Computed values

r2SCAN+U predicts that MgFeF5 (space group C2/c) has a cell volume per atom of 12 Å3/atom.
WC predicts that In2SnS (space group I-42d) has a cell volume per atom of 31 Å3/atom.
optB88-vdW gives LaPt5Al2 (space group I4/mmm) a cell volume per atom of 17 Å3/atom.
GGA-PBEsol gives LaPd2GaGe (space group P4/nmm) a cell volume per atom of 19 Å3/atom.
rVV10 gives Pb4Sb6S13 (space group P1) (under an applied pressure of 1 GPa) a cell volume per atom of 25 Å3/atom. Experiment gives Pb4Sb6S13 (P1) at ambient pressure a volume of 25.01 Å³/atom (diffraction).
r²SCAN gives Ge5Sn (space group I-4m2) a cell volume per atom of 25 Å3/atom.
r²SCAN predicts that SrPdSn3 (space group Fmm2) has a cell volume per atom of 26 Å3/atom. In experiments on SrPdSn3 (I4mm), the volume is 25.77 Å³/atom (diffraction).
HSE gives Y2Ni3 (space group Cmce) a cell volume per atom of 17 Å3/atom.
MACE-MPA-0 (machine-learned potential) predicts that Ca3ZnO4 (space group Cmmm) has a cell volume per atom of 13 Å3/atom.
GGA-PBEsol gives K2CuIrH6 (space group P-3m1) a cell volume per atom of 14 Å3/atom.
PET-OMat-S (machine-learned potential) predicts that ordered Cs0.5Rb0.5LiTe (space group P4mm) has a cell volume per atom of 35 Å3/atom.
r2SCAN+SOC predicts that W4Ru (space group I4/mmm) has a cell volume per atom of 16 Å3/atom.
r2SCAN+rVV10 gives LiCuIn2Te4 (space group I-4) a cell volume per atom of 31 Å3/atom.
GGA-PBEsol gives Si5C3 (space group R3m) (+2% uniaxial strain parallel to [0001]) a cell volume per atom of 12 Å3/atom.
r2SCAN+rVV10 predicts that W2IrB2 (space group Immm) has a cell volume per atom of 11 Å3/atom.
GGA-PBEsol gives LaYCoNiSe6 (space group R3) a cell volume per atom of 20 Å3/atom.
r2SCAN+D4 gives 3R-zirconium dichloride a cell volume per atom of 22 Å3/atom. Experimentally, it has a volume of 21.33 Å³/atom (diffraction).
r2SCAN+U gives BaMn2TiSi2O10 (space group P21/m) a cell volume per atom of 13 Å3/atom.
r2SCAN+U predicts that MnCr2MoO8 (space group Cmmm) has a cell volume per atom of 10 Å3/atom.
r²SCAN predicts that V5S4 (space group I4/m) (-0.5% uniaxial strain parallel to [001]) has a cell volume per atom of 14 Å3/atom. Experimentally, unstrained V5S4 (I4/m) has a volume of 14.47 Å³/atom (diffraction).
rev-vdW-DF2 gives (XeF2)(N2O4) (space group P-1) a cell volume per atom of 16 Å3/atom.
r2SCAN+rVV10 predicts that La4SnBiSe2 (space group P2/m) has a cell volume per atom of 32 Å3/atom.
PET-OMAD-S (machine-learned potential) predicts that ε-dititanium nitride (space group P42/mnm) (biaxially strained by +2.4% in the (100) plane) has a cell volume per atom of 12 Å3/atom. Experimentally, unstrained Ti2N (P42/mnm) has a volume of 12.37 Å³/atom (diffraction).
r²SCAN predicts that Mn2P (space group Cmcm) has a cell volume per atom of 13 Å3/atom. When Mn2P (P-62m) is measured, the volume is 12.26 Å³/atom (diffraction).